Compound	Space group	System	Method	Calculated smallest valence-to-conduction band gap at the same k-point [eV]	lab value
BaCdO2	Pnma	-	HSE06	2.420	-
trigonal LaPbSbO6	No. 149	at 10 GPa	HSE06	4.125	-
tetragonal zirconia	-	+1.5% shear strain between [100] and [001]	HSE06	5.806	ZrO2 (tetragonal, P42/nmc): smallest direct gap 5.87 eV (film, nanostructure, 5 nm layers in Al2O3 nanolaminate, Al2O3 absorption subtracted, optical transmission and reflection)
tetragonal NaInSe2	No. 122	on the lattice of NaGaSe2	DD-r²SCANH	3.215	-
trigonal ordered GaSi0.5Ge0.5O3	No. 157	at 3 GPa	mBEEF	3.953	-
Y2In2AlN5	R-3m	+1.5% shear strain between [0001] and [11-20]	HSE06	2.610	-
cubic Hg3Te2I2	No. 199	-	B3LYP	2.848	Hg3Te2I2 (monoclinic, C2/c): band gap 2.1 eV
α-tin monosulfide	No. 62	+2% biaxial strain in the (100) plane, other dimensions held	LDA	0.846	unstrained SnS (orthorhombic layered, Pnma): smallest direct gap 1.33 eV (single crystal, 300 K, spectroscopic ellipsometry)